First-principles data

| compound | space group | case | method | remark | result |
|---|---|---|---|---|---|
| SrSnIrO6 | P-31c, No. 163 | at 300 kelvin | r²SCAN | - | lattice thermal conductivity along the a axis within a single 100 nm grain 4.5 W/m-K; phonon thermal conductivity in the b direction inside one 100 nm grain 4.5 W/m-K; grain-interior phonon thermal conductivity parallel to c at 100 nm grain size 2.3 W/m-K |
| Sc4AgAl3 | Pmmm, No. 47 | neutral scandium vacancy (V_Sc) (next to 2 Ag and 6 Al), 32 atoms per supercell | mBEEF | - | N(E) within ~0.4 eV of E_F 0.599 states/eV per atom |
| Y3Mn2Co4 | I41/amd, No. 141 | - | r²SCAN | - | calculated energy gap 0.00 eV |
| Sr2LaNbN4 | Pmn21, No. 31 | - | r²SCAN | - | splitting of the top two valence bands 0.13 eV |
| ScInS3 | P21/m, No. 11 | free holes | HSE06 + SOC | - | Seebeck coefficient (1e+18 cm⁻³ doping, 600 K) 599 μV/K; Seebeck coefficient (1e+19 cm⁻³ doping, 600 K) 402 μV/K; Seebeck coefficient (1e+20 cm⁻³ doping, 600 K) 214 μV/K; Seebeck coefficient (1e+21 cm⁻³ doping, 600 K) 87 μV/K |
| Na3Ga(PO4)2 | P-1, No. 2 | - | r²SCAN | - | energy above the convex hull 0.0 meV/atom; E_coh 4.93 eV atom⁻¹; theoretical density 3.22 g/cm3 |
| ScMgSn | P63/mmc | - | r²SCAN | - | EFG tensor eigenvalue V_zz for Sc -2.77 ×10²¹ V/m²; EFG asymmetry (Sc) 0.00; magnitude of e²qQ/h at the Sc site 14.7 MHz; position of the highest-frequency peak in the scandium NQR spectrum 3.16 MHz; EFG tensor eigenvalue V_zz for Mg 1.22 ×10²¹ V/m²; EFG asymmetry (Mg) 0.00 |
| ScZrRh | Cmcm, No. 63 | - | r²SCAN | - | single-crystal elastic constant C44 57.7 GPa; single-crystal elastic constant C55 42.9 GPa; single-crystal elastic constant C66 64.2 GPa |
| Ag3Sn2Ge3P6 | I-43m, No. 217 | - | r²SCAN | - | maximum e_33 over all directions 0.01 C/m2; max. longitudinal piezo coefficient d 0.1 pC/N; largest shear component of the piezoelectric strain tensor 0.1 pC/N; absolute hydrostatic piezoelectric constant d_h 0.0 pC/N; highest longitudinal piezoelectric coefficient g 0.3 mV m/N; largest squared electromechanical coupling coefficient for thickness vibration 0.0 % |
| ZrSn3S5Se3 | P3m1, No. 156 | substitutional nitrogen on the sulfur site (N_S) (site 3 of 5), site fraction 1/15 | r2SCAN+rVV10 | - | calculated largest energy gap near the Fermi level 0.854 eV; calculated highest occupied to lowest unoccupied eigenvalue gap 0.000 eV |
| Mg6NiO8 | Fm-3m, No. 225 | - | r2SCAN+U shifted to the HSE06 gap | - | direct-transition absorption onset at α = 10 × 10⁴ cm⁻¹ 3.67 eV; absorption coefficient at 589 nm from direct transitions 0.00 per μm; photovoltaic efficiency limit of a 0.5 μm film from direct optical transitions 0.9 % |
| TlCr3S5 | C2/m | - | r²SCAN | the magnetic order is undecided | largest atom-resolved magnetic moment 2.75 μB; magnetization 0.00 T; energy advantage of parallel spin alignment over the best alternative arrangement -14 meV per magnetic atom |
| Ag2SbS3 | Imm2, No. 44 | - | r2SCAN+rVV10 | - | reflectance (λ = 450 nm) 28 %; reflectance (λ = 550 nm) 24 %; reflectance (λ = 633 nm) 28 %; reflectance (λ = 650 nm) 29 % |
| Sc2TiO5 | Cmc21, No. 36 | - | r²SCAN | - | m*_DOS (electrons) 7.4 m₀; conduction band effective density of states N_c at 300 K 5.1e+20 cm⁻³; energy of the next conduction band above the lowest one 0.00 eV; effective hole mass 1.8 m₀; hole DOS mass m_dh 2.7 m₀; effective DOS N_v (T = 300 K) 1.1e+20 cm⁻³ |
| pyrite-type PdSb2(111) on top of cubic HfW2(111) | - | - | r2SCAN+rVV10 | - | interfacial work of separation 3.92 J m-2; shortest interatomic distance across the interface 2.74 Å |
| CuZnF4 | I-4, No. 82 | - | r²SCAN | - | total magnetic moment per atom 0.17 μB per atom |
| CaLaAlSiN4 | P21, No. 4 | - | an estimate of Ce³⁺'s light (PBEsol ΔSCF and a learned potential's force constants) | - | estimated Stokes shift for trivalent cerium 0.22 eV; estimated FWHM of each of the two Ce³⁺ emission bands at 300 K 190 meV |
| Ag2S2O7 | P-1, No. 2 | (010)-oriented surface, top layer O, then O, from the bulk band edges | r²SCAN | - | surface electron affinity (EA) 4.37 eV |
| L12 TaRh3 | - | at 300 kelvin | r²SCAN | - | percentage ratio of third-order to harmonic forces under classical thermal sampling 13; percent 4-phonon contribution to τ⁻¹ of heat-carrying phonons 18; wave-like tunneling share of κ_L in percent 1 |
| C30H26Cu3N4O10 | P-1, No. 2 | - | r2SCAN+rVV10 | - | bulk modulus K 11 GPa |
| TlCuAgInCl6 | R3, No. 146 | - | GGA-PBEsol | - | average ε_∞ 3.969; polarization-averaged long-wavelength refractive index 1.992 |
| Ti3Pt2PdZn2Al | Amm2, No. 38 | (010)-oriented surface, 6.4-Å-thick slab | r²SCAN | - | N(E) within ~0.2 eV of E_F 0.986 states/eV per atom |
| CuNbF6 | R-3, No. 148 | - | HSE | - | high-frequency relative permittivity 3.50; optical index n 1.87; optical anisotropy Δn 0.082; R (below E_g) 0.092; electronic polarizability 11.9 Å³ per formula unit |
| Sr5Pt2Sn | I4/mcm, No. 140 | - | r²SCAN | - | volume-normalized absorption cross section of a small nanosphere in water (400–700 nm) 24 μm²/μm³; volume-normalized absorption cross section of a small nanosphere in water (700–1350 nm) 8.2 μm²/μm³ |